First-principles data

## Al2FeMn (space group #47)
r2SCAN meta-GGA results
largest atomic moment: 3.30 μB
magnetisation: 0.00 T
size of the spin polarisation at Fermi level: 0.00 %
lab value: Al2FeMn (alloy, Pm-3m): saturation moment per atom 0.4725 μB (5 K, vibrating sample magnetometry)

## FeMn2Ge3 (space group #65)
r2SCAN meta-GGA results
nearest neighbours (Fe–Ge): 2.49 Å
nearest neighbours (Mn–Fe): 2.50 Å
nearest neighbours (Mn–Ge): 2.50 Å

## LaWO4 (space group Cmmm)
GGA-PBEsol results
density: 7.519 g/cm³
mean distance to the nearest neighbour: 2.021 Å
lattice constant a: 7.143 Å
lattice constant b: 7.147 Å
lattice constant c: 3.346 Å
mean distance from the La site to its 6 nearest neighbours: 2.381 Å

## orthorhombic distrontium silicide (space group #62), neutral strontium monovacancy, 4c site (0.15, 0.25, 0.58), under Sr-rich conditions
r2SCAN meta-GGA results
defect formation energy: 2.34 eV